Computed values

ScPd2Cu3 in C2/c was studied in r²SCAN, where its nearest neighbours (Cu–Cu) equals 2.40 Å, its nearest neighbours (Pd–Cu) equals 2.63 Å and its nearest neighbours (Sc–Pd) equals 2.66 Å. MnSrP in P4/nmm, #129 was studied in HSE, where its density of states within about 0.2 eV of the Fermi level equals 0.164 states/eV per atom, its spin polarisation near the Fermi level equals -53.90 % and its largest spin moment on one atom equals 4.262 μB. As measured, BaCu2O2 (I41/amd) has a volume of 16.48 Å³/atom (diffraction). Within r²SCAN, BaCu2O2 in I41/amd is found to have a volume of 16.5 Å³ per atom. HgSnPb2S4 in P2/m, #10 was studied in HSE, where its calculated band gap equals 0.00 eV. Holes in cadmium uranate in Cmmm, #65 was studied in r²SCAN + SOC (remark: The holes are so heavy that they may hop rather than move in bands, which the calculation assumes), where its Seebeck coefficient at 300 K (doping 1e+18 per cm³) equals 770 μV/K, its Seebeck coefficient at 300 K (doping 1e+19 per cm³) equals 572 μV/K, its Seebeck coefficient at 300 K (doping 1e+20 per cm³) equals 374 μV/K and its Seebeck coefficient at 300 K (doping 1e+21 per cm³) equals 175 μV/K. Al2Te5 in C2/m, #12 was studied in r²SCAN + SOC (remark: The undoped crystal's own electrons and holes change the coefficient by 10 μV/K or more up to 10¹⁸ per cm³ at 900 K, and the second set's often at heavier doping and lower temperature too. Those values hang on the gap, and on giving electrons and holes the same relaxation time. r2SCAN usually makes a gap too narrow. HSE06 gives these bands a gap of 1.38 eV), where its undoped conductivity over relaxation time (best conducting, 600 K) equals 0.00019 ×10¹⁸ per Ω m s, its undoped conductivity over relaxation time (best conducting, 900 K) equals 0.015 ×10¹⁸ per Ω m s, its undoped conductivity over relaxation time (second, 600 K) equals 7.6e-05 ×10¹⁸ per Ω m s, its undoped conductivity over relaxation time (second, 900 K) equals 0.0057 ×10¹⁸ per Ω m s, its undoped conductivity over relaxation time (third, 600 K) equals 4.7e-05 ×10¹⁸ per Ω m s and its undoped conductivity over relaxation time (third, 900 K) equals 0.0032 ×10¹⁸ per Ω m s. Within r²SCAN, CrCoAs2 in P-3m1 is found to have a nearest neighbours (Co–As) of 2.41 Å and a nearest neighbours (Cr–As) of 2.56 Å. VTaTi2C2 in Cm, #8 was studied in PET-OMat-S (machine-learned potential), where its shear modulus (Hill average) equals 50.54 GPa, its Young's modulus (Hill average) equals 138.2 GPa, its Poisson's ratio (Hill average) equals 0.367, its longitudinal speed of sound in a polycrystal equals 5.642 km/s, its transverse speed of sound in a polycrystal equals 2.587 km/s and its elastic Debye temperature equals 370.2 K. Co2MnSc in Fm-3m, #225 was studied in r²SCAN, at 300 K with vibrations, where its volume at 300 K with vibrations by r2SCAN equals 13.43 Å³ per atom. Na_Ba in witherite (barium carbonate) was studied in r²SCAN with HSE06 band edges (remark: further charges may be stable), where its unpaired electrons (charge 0) equals 1 and its unpaired electrons (charge -1) equals 0.00. As measured, La2O3 (C-form, Ia-3) has an optical gap of 5.6 eV (film, onset of strong absorption, UV absorption edge). As measured, La2O3 (P-3m1) has a band gap of 6.0 eV (indirect, approximate). Within HSE, lanthanum oxide in R-3, #148 is found to have a calculated least direct gap of 5.20 eV and a calculated band gap with spin-orbit coupling of 4.94 eV. Within r²SCAN + SOC, holes in PtSrO3 in Cmcm, #63 (remark: The undoped crystal's own electrons and holes change the coefficient by 10 μV/K or more up to 10¹⁸ per cm³ at 900 K, and the second set's often at heavier doping and lower temperature too. Those values hang on the gap, and on giving electrons and holes the same relaxation time. r2SCAN usually makes a gap too narrow. HSE06 gives these bands a gap of 2.86 eV) is found to have a Seebeck coefficient at 300 K (doping 1e+18 per cm³) of 762 μV/K, a Seebeck coefficient at 300 K (doping 1e+19 per cm³) of 564 μV/K, a Seebeck coefficient at 300 K (doping 1e+20 per cm³) of 366 μV/K and a Seebeck coefficient at 300 K (doping 1e+21 per cm³) of 175 μV/K. Within r²SCAN, AlAuMg in P-62m, #189 is found to have a reflectance (450 nm) of 64 %, a reflectance (550 nm) of 77 %, a reflectance (633 nm) of 81 % and a reflectance (650 nm) of 82 %. Sn interstitial migration in silicon carbide (3C, q = +4) was studied in HSE (remark: this method missed its lab check), where its migration barrier (in all three dimensions) equals 5.00 eV. Ag5LaBa2S6 in C2/m, #12 was studied in r²SCAN, where its electron Frohlich coupling equals 1.58, its electron polaron binding equals 45 meV, its electron polaron mass equals 0.87 m_e, its hole Frohlich coupling equals 2.00, its hole polaron binding equals 57 meV and its hole polaron mass equals 1.5 m_e. Within r²SCAN, AlNi3Sc3 in Cmcm, #63 is found to have a resistivity times mean free path along worst axis of 33.9 ×10⁻¹⁶ Ω m². Within r²SCAN, Na4B2O5 in C2/c, #15 is found to have a shear modulus of 29 GPa and a Young's modulus of 74 GPa. the junction between InAs0.625P0.375 and Al0.0625Ga0.9375Sb on a (001) GaSb substrate was studied in HSE06 + SOC, where its electron barrier from the first layer into the second equals 0.734 eV, its hole barrier from the first layer into the second equals -0.611 eV, its calculated first layer's gap equals 0.517 eV and its calculated second layer's gap equals 0.640 eV. Al3CuPt4La2 in P-4m2, #115 was studied in r²SCAN, where its colour CIELAB (L*) equals 77, its colour CIELAB (a*) equals 6, its colour CIELAB (b*) equals 0.00 and its colour CIELAB (C*) equals 6. Within BLYP, HfCuZn in Immm (remark: doubtful: it includes the strain energy of another functional's geometry) is found to have a formation energy of -0.13 eV per atom. Within r²SCAN, ZnHf2La in P4/mmm, #123 (remark: doubtful) is found to have a Drude plasma energy (along c) of 3.082 eV. Within HSE, C14H12O8SZn in P2/c, #13 is found to have a calculated band gap of 4.37 eV. Within GGA-PBEsol, copper aluminum oxide in R3m, #160 is found to have a formation energy of -1.70 eV per atom. Within r²SCAN, Sn3MgBa4O12 in Im-3m, #229 is found to have a net spin moment (with spin-orbit coupling) of 2.00 μB per formula unit.